Simulation summary

Crystal	Symmetry	observed	Theory	Remark	Result
monoclinic CdSb₂Se₄	C2/m, #12	-	HSE	-	calculated minimum direct energy gap 1.31 eV; calculated electronic band gap Eg with SOC included 0.97 eV; calculated lowest direct energy gap with spin–orbit effects 1.27 eV
gurimite (V₂Ba₃O₈)	-	band gap = 3.57 eV (powder, UV-vis diffuse reflectance)	HSEsol	-	calculated minimum direct energy gap 5.68 eV
monoclinic Sn₂Zn₂SbAs₃	C2, #5	-	HSE	-	calculated minimum direct energy gap 0.53 eV
cubic SrTiO3	Pm-3m	smallest direct gap = 3.74 eV (photoelectrolysis quantum efficiency)	HSE	-	calculated minimum direct energy gap 3.71 eV
tetragonal SrGe₂P₂	P4₂mc, #105	-	HSE	-	calculated minimum direct energy gap 1.23 eV; calculated electronic band gap Eg with SOC included 1.12 eV
orthorhombic BaErCuSe₃ (barium erbium copper selenide)	Cmcm, #63	-	HSE	4f levels left out	calculated minimum direct energy gap 2.05 eV
triclinic Cu₂Mn₃TiP₆O₂₄	P1, #1	-	r2SCAN+U	-	calculated minimum direct energy gap 0.98 eV
CsAuBrCl2	I4/mmm	-	HSE	-	calculated minimum direct energy gap 1.13 eV; calculated electronic band gap Eg with SOC included 1.08 eV; calculated lowest direct energy gap with spin–orbit effects 1.12 eV